According to DFT-r2SCAN, In1 Mg4 Pd2 [P6_3/mmc, #194] has an atomic volume of 18.9 Å3/atom.
At the PET-OMAD-S (machine-learned potential) level, Ga2 In1 Sb3 [Imm2, #44] shows an atomic volume of 30.4 Å3/atom.
According to r2SCAN+rVV10, Ge1 K2 Te4 U1 [P2/m, #10] has an atomic volume of 34.6 Å3/atom.
According to SCAN+rVV10, Cr2 W1 [Fd-3m, #227] has an atomic volume of 12.6 Å3/atom.
According to vdW-DF3-opt2, Ba1 Cu1 Si1 [P6_3/mmc, #194] has an atomic volume of 24.7 Å3/atom.
According to DFT-r2SCAN, Co2 Rh1 [Pnma, #62] has an atomic volume of 12.1 Å3/atom.
According to DFT-r2SCAN, Ti2WGa [Fm-3m] has an atomic volume of 15.6 Å3/atom.
According to HISS, Cu1 Ni1 P2 Sr2 [P-6m2, #187] has an atomic volume of 20.2 Å3/atom.
At the DFT-r2SCAN level, Ca6 Ir1 Sr1 [C2/c, #15] shows an atomic volume of 40.6 Å3/atom.
According to DFT-r2SCAN, Ca1 La1 Mg1 [I4mm, #107] has an atomic volume of 34.7 Å3/atom.
According to MACE-MPA-0 (machine-learned potential), Mo10 Ta1 Ti1 [C2/m, #12] has an atomic volume of 15.9 Å3/atom.
At the optB88-vdW level, CsZnAs [P4/nmm] shows an atomic volume of 28.7 Å3/atom.
According to DFT-PBEsol, O1 P2 Ti6 [C2/m, #12] has an atomic volume of 13.4 Å3/atom.
According to DFT-r2SCAN, Ag2 Ca8 Pd1 [C2/m, #12] has an atomic volume of 31.3 Å3/atom.
At the AM05 level, Cu3 Sn1 [Immm, #71] shows an atomic volume of 13.8 Å3/atom. When Cu3 Sn1 (Cmcm) is measured, the volume is 14.29 Å³/atom (293 K, diffraction).
According to r2SCAN+rVV10, alpha-arsenic tritelluride has an atomic volume of 29.3 Å3/atom. In experiments on it, the volume is 28.47 Å³/atom (diffraction).
According to DFT-r2SCAN, Ca1 Cu4 Pd8 [I4/mmm, #139] has an atomic volume of 14.9 Å3/atom.
According to vdW-DF2, Cd2 Sb2 Sr1 [P-3m1, #164] has an atomic volume of 34.4 Å3/atom. Experiment gives it a volume of 30.04 Å³/atom (diffraction).
At the DFT-r2SCAN level, Ti2Se3 [P21/m] shows an atomic volume of 20.6 Å3/atom.
At the DFT-r2SCAN level, As1 Cu3 S3 Se1 [Cm, #8] shows an atomic volume of 18.9 Å3/atom.
According to DFT-r2SCAN, Ir1 Mo1 [Pnma, #62] ([001] axis strained uniaxially by -3%) has an atomic volume of 14.6 Å3/atom. Experiment gives unstrained Ir1 Mo1 (Pmma) a volume of 14.64 Å³/atom (diffraction).
According to r2SCAN+rVV10, C14H14N2NiO5S2 [P-1, #2] has an atomic volume of 10.0 Å3/atom.
According to r2SCAN+U, Cr4 Fe1 Mg1 O8 [Cm, #8] has an atomic volume of 10.5 Å3/atom.
According to DFT-r2SCAN, Ir2 Mg2 Pd1 Sc5 [P4/mbm, #127] has an atomic volume of 20.7 Å3/atom.
According to DFT-PBEsol, Mg1 Ni1 O2 [P4/mmm, #123] (remark: doubtful) has an atomic volume of 8.9 Å3/atom.
At the SG4 level, Al1 In3 O4 [Amm2, #38] shows an atomic volume of 16.7 Å3/atom.
According to DFT-PBE, tugarinovite (molybdenum dioxide) has an atomic volume of 11.2 Å3/atom. As measured, it has a volume of 10.83 Å³/atom (diffraction).
At the vdW-DF-cx level, Mg1 Ni2 Tb2 [P4/mbm, #127] shows an atomic volume of 19.5 Å3/atom.
According to DFT-r2SCAN, C6 Mo1 Ta1 W4 [P3m1, #156] has an atomic volume of 12.8 Å3/atom.
According to DFT-r2SCAN, Al4 Mg2 O18 Si5 [Cccm, #66] has an atomic volume of 13.4 Å3/atom. In experiments on it, the volume is 13.36 Å³/atom (diffraction).
At the DFT-PBEsol level, Au2 Cr1 [Fmmm, #69] shows an atomic volume of 15.9 Å3/atom.
At the DFT-r2SCAN level, Mg1 S5 Zn4 [P3m1, #156] shows an atomic volume of 20.2 Å3/atom.